First-principles data

DFT-r2SCAN gives CaFe2Co2 [#139] a maximum local moment m_max of 2.91 μB, a saturation magnetisation μ_0M_s of 1.29 T, an unsigned degree of spin polarisation at EF of 26 % and a lowest energy among non-FM spin configurations, referenced to FM of 24.4 meV per magnetic atom.
DFT-r2SCAN gives BaLa2N6 [#139] a maximum local moment m_max of 0.23 μB, a saturation magnetisation μ_0M_s of 0.01 T and an unsigned degree of spin polarisation at EF of 40 %.
DFT-r2SCAN gives Fe2Al5Ge3 [#36] a maximum local moment m_max of 1.52 μB, a saturation magnetisation μ_0M_s of 0.00 T, an unsigned degree of spin polarisation at EF of 0.00 % and a lowest energy among non-FM spin configurations, referenced to FM of -22 meV per magnetic atom.
DFT-r2SCAN gives ZrCo3Ge3 [#63] a maximum local moment m_max of 1.21 μB, a saturation magnetisation μ_0M_s of 0.34 T, an unsigned degree of spin polarisation at EF of 38 % and a lowest energy among non-FM spin configurations, referenced to FM of 5 meV per magnetic atom.
DFT-r2SCAN gives Mn3FeCo4 [P4/mmm] a maximum local moment m_max of 3.13 μB, a saturation magnetisation μ_0M_s of 2.17 T, an unsigned degree of spin polarisation at EF of 79 % and a lowest energy among non-FM spin configurations, referenced to FM of 86 meV per magnetic atom.
DFT-r2SCAN gives Fe2Ir4ZnAl [#123] a maximum local moment m_max of 3.46 μB, a saturation magnetisation μ_0M_s of 0.98 T, an unsigned degree of spin polarisation at EF of 71 % and a lowest energy among non-FM spin configurations, referenced to FM of 161 meV per magnetic atom.
r2SCAN+rVV10 gives Y2C electride [R-3m] a maximum local moment m_max of 0.02 μB, a saturation magnetisation μ_0M_s of 0.05 T and an unsigned degree of spin polarisation at EF of 6 %.
DFT-r2SCAN gives EuGdPd2P2 [P63/mmc] (remark: the magnetic order is undecided) a maximum local moment m_max of 7.04 μB, a saturation magnetisation μ_0M_s of 0.00 T, an unsigned degree of spin polarisation at EF of 0.00 % and a lowest energy among non-FM spin configurations, referenced to FM of 0.0 meV per magnetic atom.
DFT-r2SCAN gives Zr2V3Fe [#166] a maximum local moment m_max of 1.85 μB, a saturation magnetisation μ_0M_s of 0.13 T and an unsigned degree of spin polarisation at EF of 35 %.
DFT-r2SCAN gives Zn7Mn9S16 [#81] a maximum local moment m_max of 4.16 μB, a saturation magnetisation μ_0M_s of 0.09 T and a lowest energy among non-FM spin configurations, referenced to FM of -125 meV per magnetic atom.
DFT-HSE06 predicts that CuGeO3 [#51] (remark: the magnetic order is undecided) has a maximum local moment m_max of 0.76 μB and a saturation magnetisation μ_0M_s of 0.00 T.
DFT-r2SCAN predicts that LiMgMn2GeAs [#51] has a maximum local moment m_max of 3.68 μB, a saturation magnetisation μ_0M_s of 0.00 T, an unsigned degree of spin polarisation at EF of 0.00 % and a lowest energy among non-FM spin configurations, referenced to FM of -272.2 meV per magnetic atom.
DFT-r2SCAN predicts that Cu2MoO6 [#5] has a maximum local moment m_max of 0.62 μB, a saturation magnetisation μ_0M_s of 0.00 T and a lowest energy among non-FM spin configurations, referenced to FM of -5 meV per magnetic atom.
DFT-r2SCAN predicts that Hf25Zr6FeC32 [#221] has a maximum local moment m_max of 3.11 μB, a saturation magnetisation μ_0M_s of 0.05 T, an unsigned degree of spin polarisation at EF of 10 % and a lowest energy among non-FM spin configurations, referenced to FM of 26 meV per magnetic atom.
DFT-r2SCAN predicts that V8MoCr2 [C2/m] has a maximum local moment m_max of 1.35 μB, a saturation magnetisation μ_0M_s of 0.00 T, an unsigned degree of spin polarisation at EF of 0.00 % and a lowest energy among non-FM spin configurations, referenced to FM of -6 meV per magnetic atom.
DFT-r2SCAN predicts that LiMn2N3 [Cmc21] has a maximum local moment m_max of 2.55 μB, a saturation magnetisation μ_0M_s of 0.00 T, an unsigned degree of spin polarisation at EF of 0.00 % and a lowest energy among non-FM spin configurations, referenced to FM of -12 meV per magnetic atom.
DFT-r2SCAN predicts that CaLaTiNbO6 [#9] has a maximum local moment m_max of 0.45 μB, a saturation magnetisation μ_0M_s of 0.00 T, an unsigned degree of spin polarisation at EF of 0.00 % and a lowest energy among non-FM spin configurations, referenced to FM of -6 meV per magnetic atom.
DFT-r2SCAN gives TiCo4Ge3 [#123] a maximum local moment m_max of 1.10 μB, a saturation magnetisation μ_0M_s of 0.47 T, an unsigned degree of spin polarisation at EF of 73 % and a lowest energy among non-FM spin configurations, referenced to FM of 15 meV per magnetic atom.
DFT-r2SCAN gives Li4Nb2O5 [Cmmm] (remark: the magnetic order is undecided) a maximum local moment m_max of 0.21 μB, a saturation magnetisation μ_0M_s of 0.00 T, an unsigned degree of spin polarisation at EF of 0.00 % and a lowest energy among non-FM spin configurations, referenced to FM of -4 meV per magnetic atom.
r2SCAN+U+rVV10 predicts that Cu3PtO4 [#53] has a maximum local moment m_max of 0.63 μB, a saturation magnetisation μ_0M_s of 0.00 T and a lowest energy among non-FM spin configurations, referenced to FM of -27.7 meV per magnetic atom.
DFT-r2SCAN gives CoSn [P6/mmm] a maximum local moment m_max of 1.13 μB, a saturation magnetisation μ_0M_s of 0.00 T, an unsigned degree of spin polarisation at EF of 0.00 % and a lowest energy among non-FM spin configurations, referenced to FM of -32 meV per magnetic atom.
r2SCAN+U+rVV10 predicts that V3MoO6 [#146] has a maximum local moment m_max of 1.59 μB, a saturation magnetisation μ_0M_s of 0.00 T and a lowest energy among non-FM spin configurations, referenced to FM of -67 meV per magnetic atom.
DFT-r2SCAN gives Ni2Pd13 [#2] a maximum local moment m_max of 1.26 μB, a saturation magnetisation μ_0M_s of 0.36 T, an unsigned degree of spin polarisation at EF of 72 % and a lowest energy among non-FM spin configurations, referenced to FM of 68 meV per magnetic atom.
r2SCAN+U predicts that Mn2FeSbO6 [R3] has a maximum local moment m_max of 4.17 μB, a saturation magnetisation μ_0M_s of 0.51 T and a lowest energy among non-FM spin configurations, referenced to FM of -99 meV per magnetic atom. Experimentally, Mn2FeSbO6 (ilmenite-type, Fe/Sb disordered, R-3) has a saturation moment per atom of 0.435 μB (ceramic, 10 K, SQUID magnetometry).